Computed values

At the r2SCAN+U level, NbFeBr<sub>6</sub> (P-1) shows an atomic volume of 27.6 Å^3/atom.
According to r2SCAN, of the electrons alone, at long wavelengths, BiF<sub>5</sub> (I4/m) has an optical birefringence of 0.014 and a RI of 1.615.
At the SCAN level, TiZrMoN<sub>3</sub> (I4mm) (remark: doubtful: it includes the strain energy of another functional's geometry) shows an enthalpy of formation of -1.36 eV per atom.
At the DFT-HSE06 level, CaMg2F6 (Pnma) shows a calculated minimum direct energy gap of 9.52 eV and a density of 3.12 g/cm3.
According to DFT-r2SCAN, VYbO<sub>4</sub> (P4/nbm) has a maximum on-site magnetic moment of 0.94 μB.
According to DFT-PBE, AlCoLa<sub>2</sub>O<sub>6</sub> (P4/mmm) (remark: doubtful) has a maximum atom-resolved spin moment of 1.056 μB.
At the DFT-r2SCAN level, GaN (P = 6 GPa) shows a calculated bandgap energy of 2.51 eV. Measurements on GaN (wurtzite, P63mc) at ambient pressure find a band gap of 3.51 eV (2 K).
According to SevenNet-0 (machine-learned potential), Cu<sub>2</sub>AgRu (P3m1) has a G<sub>H</sub> of 23.78 GPa, a Hill Young's modulus E<sub>H</sub> of 66.84 GPa, an elastic stiffness coefficient c<sub>11</sub> of 177.7 GPa, an elastic stiffness coefficient c<sub>12</sub> of 119.8 GPa, an elastic stiffness coefficient c<sub>13</sub> of 76.17 GPa and an elastic stiffness coefficient c<sub>33</sub> of 167.8 GPa.
According to DFT-r2SCAN, Zr (Fm-3m) has an elastic stiffness coefficient c<sub>44</sub> of 50.79 GPa, a directionally averaged bare plasma frequency of 6.525 eV, an orientation-averaged ρλ product of 6.186 10⁻¹⁶ Ω m², a Hill-averaged Poisson ratio of 0.331, a longitudinal acoustic velocity (polycrystalline average) of 4.551 km s⁻¹ and a transverse elastic wave velocity in the polycrystal of 2.288 km s⁻¹. When Zr (P63/mmc) is measured, the longitudinal speed of sound is 4.648 km/s and the transverse speed of sound is 2.25 km/s (polycrystal, 293 K). When Zr (α, P63/mmc) is measured, the Poisson's ratio is 0.35.
At the r2SCAN+rVV10 level, Ga<sub>2</sub>ZnSe<sub>4</sub> (P-42m) shows a calculated bandgap energy of 1.72 eV. Experimentally, Ga2ZnSe4 (phase not stated) has a band gap of 2.2 eV (298 K, approximate).
According to vdW-DF-cx, a sheet of 2H-WS2 (P63/mmc) (4 layers) has a calculated bandgap energy of 1.13 eV. As measured, WS2 (single layer 1H, P63/mmc) has a band gap of 2.4 eV (monolayer, film).
At the r2SCAN+U level, PbCrO(BO3) (Pnma) shows an enthalpy of formation of -2.25 eV per atom.
According to a fit to the RPA's screening (on r2SCAN's bands), BaAl2Se4 (P4/nbm) has an inverse screening length of 1.19 Å⁻¹.
At the DFT-r2SCAN level, OsTi (Pm-3m) (in the HfOs lattice) shows a mean density of states in a window of roughly ±0.2 eV centred on E<sub>F</sub> of 0.171 states/eV per atom, a directionally averaged bare plasma frequency of 3.036 eV and an orientation-averaged ρλ product of 34.06 10⁻¹⁶ Ω m².
According to DFT-HSE06, PbTiB<sub>2</sub>O<sub>6</sub> (R-3) has a calculated minimum direct energy gap of 4.06 eV.
At the DFT-r2SCAN level, MgCl<sub>2</sub> (Pnma) shows a total magnetic moment per atom of 0.00 μB per atom.